DFT results

CrLiO6Te2 (P3, trigonal) by r2SCAN+U, with HSE06's ε∞ => highest vibration at Γ, with the longitudinal shift 877 cm⁻¹
CaP3Ru4 (P4/mmm, tetragonal) by r²SCAN => colour CIELAB (L*) 70, colour CIELAB (a*) 2, colour CIELAB (b*) -7, colour CIELAB (C*) 8
InN6Y5 (P2/m, monoclinic) by GGA-PBEsol (remark: doubtful) => static permittivity 61.2
O3SbY3 (C2/m, monoclinic) by r²SCAN => mean Bader charge (Y) 2.08 e, mean Bader charge (Sb) -1.79 e, mean Bader charge (O) -1.48 e
tungsten dichloride dioxide (WO2Cl2) (Pmc21, orthorhombic), electron carriers by HSE06 + SOC => Seebeck coefficient at 900 K (doping 1e+18 per cm³) -630 μV/K, Seebeck coefficient at 900 K (doping 1e+19 per cm³) -431 μV/K, Seebeck coefficient at 900 K (doping 1e+20 per cm³) -235 μV/K, Seebeck coefficient at 900 K (doping 1e+21 per cm³) -83 μV/K
AlBIn4Ir4 (C2/m, monoclinic) by GGA-PBEsol => volume 16.6 Å³ per atom
chromium(II) selenide (CrSe) (P63/mmc, hexagonal) by GGA-PBEsol => density of states within about 0.4 eV of the Fermi level 0.701 states/eV per atom, spin polarisation near the Fermi level 30.90 %, highest zone-centre vibration of the computed cell 251.1 cm⁻¹, largest spin moment on one atom 3.114 μB [measured: ordered moment 2.9 μB (powder, for Cr, in the basal plane, neutron diffraction)]
zircon-type ZrSiO4, electron carriers by r2SCAN + SOC => Seebeck coefficient at 900 K (doping 1e+18 per cm³) -866 μV/K, Seebeck coefficient at 900 K (doping 1e+19 per cm³) -668 μV/K, Seebeck coefficient at 900 K (doping 1e+20 per cm³) -470 μV/K, Seebeck coefficient at 900 K (doping 1e+21 per cm³) -270 μV/K
O5TaV (P21/c, monoclinic), silicon dopant on a vanadium site (Si_V), 4e site (0.15, 0.74, 0.56) by DD-RSH-CAM (remark: further charges may be stable) => transition level above valence band (0/-1) 1.96 eV, transition level below conduction band (0/-1) 3.17 eV
Al6O11Sr2 (Pnnm, orthorhombic), lanthanum dopant on a strontium site (LaSr), 4g site at (0.38, 0.64, 0), under growth conditions most favorable to the defect by r2SCAN with HSE06 band edges (remark: further charges may be stable) => formation energy with Fermi level at valence band top (charge +1) -3.87 eV
CaCoGa5 (P4/mmm, tetragonal) by r²SCAN => nearest neighbours (Co–Ga) 2.46 Å, nearest neighbours (Ca–Ga) 2.97 Å
AgAlGeO4 (I-4, tetragonal) by TASK (remark: doubtful) => hole mass (harmonic mean over directions) 4.154 m_e
PdTiZr2 (P4/mmm, tetragonal) by r²SCAN => absorption of a small sphere in water (400 to 700 nm) 17 μm²/μm³, absorption of a small sphere in water (700 to 1350 nm) 4.1 μm²/μm³
BaCaSrZn (P4mm, tetragonal) by r²SCAN => mean Bader basin volume (Ba) 52.8 Å³, mean Bader basin volume (Sr) 32.1 Å³, mean Bader basin volume (Ca) 30.0 Å³, mean Bader basin volume (Zn) 47.3 Å³
Cs6TaNbTe8 (P-43m) by r²SCAN => energy of formation -1.02 eV per atom
GaIn2Sr5 (Pbam, orthorhombic) by r²SCAN => electrons per atom (filled shells, Ga 4p) 3.1, band centre from the Fermi level (filled shells, Ga 4p) -1.06 eV
MoN2Nb (Pnnm, orthorhombic) by HSE => density of states within about 0.2 eV of the Fermi level 0.364 states/eV per atom
NaO6RuSr3 (R-3c, rhombohedral) by r²SCAN => bulk modulus 104 GPa
defect chalcopyrite manganese gallium selenide by r²SCAN => largest atomic moment 4.30 μB, magnetisation 0.00 T, lead of parallel spins over the best other order -8 meV per magnetic atom [measured: ordered moment 4.8 μB (for Mn, neutron powder diffraction at 4.2 and 3 K)]
bismuth selenobromide (BiSeBr) (P21/m, monoclinic) by LDA => lowest optical phonon at the zone centre (negative if imaginary) 29.04 cm⁻¹
BBa2BrO3 (P-3m1, trigonal), at 600 kelvin by r²SCAN => lattice thermal conductivity 0.99 W/(m K), isotopically pure lattice thermal conductivity 1.0 W/(m K), lattice thermal conductivity in 100 nm grains 0.84 W/(m K), lattice thermal diffusivity 0.55 mm²/s, isochoric heat capacity 1.79 MJ/(m³ K), heat capacity weighted anharmonic linewidth percent of frequency 6.7
Ir2Np (Fd-3m, cubic) by HSE => volume 18.1 Å³ per atom [measured: volume 17.64 Å³/atom (diffraction)]
CuIn4Ni2 (I4/mmm, tetragonal) by HSE => lowest optical phonon at the zone centre (negative if imaginary) 37.07 cm⁻¹
Ag2Ni3F8 (C2/m), at 300 K by r2SCAN+U => lattice thermal conductivity (a) 1.6 W/(m K), lattice thermal conductivity (b) 1.9 W/(m K), lattice thermal conductivity (c) 2.3 W/(m K)
NaInO2 (R-3m) by r²SCAN => volume 12.4 Å³ per atom
BiHMg2 (Pnma, orthorhombic) by HSE => computed least direct gap 1.07 eV, computed band gap with spin-orbit coupling 0.67 eV, computed least direct gap with spin-orbit coupling 0.98 eV
C19H16N2O4 (P1, triclinic) by r2SCAN+rVV10 => hole mass (along a) 2.2 m_e
AlCuFeS4 (P4122, tetragonal) by r²SCAN => shear modulus 47.5 GPa, Young's modulus 122 GPa, Poisson ratio 0.29, density 3.93 g/cm³, hydrostatic bulk modulus 95.9 GPa, universal anisotropy index 0.18
Ta4FePt (P4/mcc) by r²SCAN (remark: metallic, and in good metals electrons carry most of the heat) => bulk over shear modulus 2.93, longitudinal sound speed 4.53 km/s, transverse sound speed 2.19 km/s, mean sound speed 2.46 km/s, Debye temperature 287 K, minimum lattice thermal conductivity 0.76 W/(m K)
Cl5GaMn (C2/c, monoclinic) by r2SCAN + SOC => magnetic anisotropy constant 0.013 MJ/m³, magnetic anisotropy energy 0.015 meV per magnetic atom
AsSc5Sn2 (I4/mcm, tetragonal) by r²SCAN => sizes of spin moments (with spin-orbit coupling, Sc) 0.30 μB, net spin moment (with spin-orbit coupling) 2.38 μB per formula unit
GeMg2O4Sn (Cm, monoclinic) by LDA => mean electron mass 3.68 electron masses